crystal, space group, experiment, functional, cell volume per atom [A^3/atom]
Ru₂ZrIn, P4/mmm, -, r2SCAN, 16.7
NaCl-type GaN, -, GaN (P63mc): volume = 11.52 Å³/atom (diffraction), PBEsol, 9.4